hexagonal Ba₂ZnGa₂Si (P6̄m2)
functional: r2SCAN meta-GGA
formation energy per atom: -0.52 eV per atom

monoclinic CoFe₂Se₄ (C2/m)
functional: r2SCAN meta-GGA
formation energy per atom: -0.29 eV per atom

LiYSeCl2 (Cmcm)
functional: r2SCAN meta-GGA
formation energy per atom: -2.14 eV per atom

rhombohedral HfTaC (R3m)
functional: DFT-LDA
formation energy per atom: -0.61 eV per atom

orthorhombic RbTlCrO₄ (Pnma)
functional: r²SCAN+rVV10
formation energy per atom: -1.87 eV per atom

hexagonal YHg₂ (P6/mmm)
functional: r²SCAN+rVV10
formation energy per atom: -0.53 eV per atom

PtGe2O6 (P42/mnm)
functional: r2SCAN meta-GGA
formation energy per atom: -1.42 eV per atom

rhombohedral NaLiZn₂N₂ (R3̄m)
functional: r2SCAN meta-GGA
formation energy per atom: -0.18 eV per atom

monoclinic Na₂FeInO₄ (P2/m)
functional: r²SCAN+U
formation energy per atom: -1.85 eV per atom

MnVF6 (R-3)
functional: r2SCAN meta-GGA
formation energy per atom: -3.08 eV per atom

La2SbI2 (P-3m1)
functional: r2SCAN meta-GGA
formation energy per atom: -1.67 eV per atom

InSnSeCl (Cmcm)
functional: vdW-DF3-opt2
formation energy per atom: -0.70 eV per atom

trigonal K₂Ga₂O(BO₃)₂ (P321)
functional: r²SCAN+rVV10
formation energy per atom: -2.36 eV per atom

orthorhombic SrPdGa (Pnma)
functional: r2SCAN meta-GGA
formation energy per atom: -0.68 eV per atom

rhombohedral Li₂MnWO₆ (R3)
functional: r2SCAN meta-GGA
formation energy per atom: -2.26 eV per atom

cubic W₃Tc (Fm3̄m)
functional: r2SCAN meta-GGA
formation energy per atom: 0.05 eV per atom

tetragonal RbIrF₅ (P4/mmm)
functional: r2SCAN meta-GGA
formation energy per atom: -2.11 eV per atom

Si2N2O (Cmc21)
functional: DFT (PBEsol)
formation energy per atom: -1.77 eV per atom
experiment: formation enthalpy -888 kJ/mol (powder, 298.15 K, Knudsen-cell mass spectrometry)

ScInS3 (C2/m)
functional: r2SCAN meta-GGA
formation energy per atom: -1.42 eV per atom

rhombohedral RbScO₂ (R3̄m)
functional: HSE06 hybrid DFT
formation energy per atom: -2.76 eV per atom

wurtzite ZnTe (P6₃mc)
functional: HSEsol
formation energy per atom: -0.58 eV per atom
experiment: ZnTe (F-43m): formation enthalpy -119.3 kJ/mol (298 K)

Mn3P4 (C2/m)
functional: r2SCAN meta-GGA
formation energy per atom: -0.44 eV per atom

IrIBr2 (C2/m)
functional: r²SCAN+rVV10
formation energy per atom: -0.32 eV per atom

hexagonal Zr₃Re₃Si₂P (P6̄2m)
functional: r2SCAN meta-GGA
formation energy per atom: -0.87 eV per atom